First-principles data

At the r2SCAN+U level, MnZrV2O8 (C2/m) shows a ρ of 3.87 g cm⁻³ and an E_compound − E_competing phases of 21 meV per atom. According to HSE06@PBE, AlB2N3 (C2/m) has a computed electronic band gap of 4.4 eV. At the LDA level, carbon (C) (R-3m) (at 1 GPa) shows a volume per atom of 9 Å3/atom. In the lab, C (Fd-3m) at ambient pressure shows a volume of 5.67 Å³/atom (303 K, diffraction). At the r2SCAN level, Rb2ZnH4 (Pnma) shows a ρ of 3.10 g cm⁻³, an E_compound − E_competing phases of -45 meV per atom and a cohesive energy per atom of 2.08 eV atom⁻¹. According to r2SCAN+D4, AlGeTe3 (P-31m) has an E_f of -0.3 eV atom⁻¹. According to LDA, In2GaN3 (P-3m1) has a volume per atom of 11 Å3/atom. At the PBEsol level, T2-MgAl2C2 (P-3m1) (at 8 GPa) shows a volume per atom of 11 Å3/atom. In experiments on MgAl2C2 (P-3m1) at ambient pressure, the volume is 11.49 Å³/atom (298 K, diffraction). At the PBE level, BaHgGe2Se6 (P1) shows an E_f of -0.6 eV atom⁻¹. According to HSE06, Mg2Zn2Nb2O9 (P-3c1) has a computed direct band gap of 4.46 eV. At the PET-OMat-S (machine-learned potential) level, ScAl2N3 (I-4m2) (remark: without LO-TO splitting) shows a highest-frequency Γ mode without LO–TO splitting of 728 cm^-1. At the r2SCAN level, RbK2As (Fm-3m) (temperature: 600, doping: 21) shows an n-type PF_max (best axis, 600 K, τ = 10 fs) of 4.6 μW/(cm K²), a conductivity mass for p-type doping of 10²¹ cm⁻³ at 600 K of 2.36 m_0, a Fermi surface complexity factor at a hole concentration of 10²¹ cm⁻³ and 600 K of 5.1 and a best-axis power factor S²σ at optimal hole doping at 600 K for a relaxation time of 10 fs of 71.7 μW/(cm K²). According to r2SCAN+U, CrSO4 (C2/c) has a ρ of 3.29 g cm⁻³. At the r2SCAN level, olivine-type Mg2SnS4 shows a net magnetization of 0.0 μB/atom. According to r2SCAN, GaSb doped to 10^18 cm⁻³ with zinc and grown at 700 °C with the anion chemical potential a fraction 1 of the way from the anion-poor to the anion-rich limit (remark: in holes, at the solubility limit) has a log10 of the doping limit in cm⁻³ of 20.80. According to r2SCAN+rVV10, thallium triiodide (TlI3) (C2/m) (remark: without LO-TO splitting) has a highest-frequency Γ mode without LO–TO splitting of 124 cm^-1. At the revTPSS level, the (11-20) surface of In2Ga2AlSb5 (R3m) (6.8 Å film) (remark: doubtful: it includes the strain energy of another functional's geometry) shows a surface energy of 0.4 J m⁻².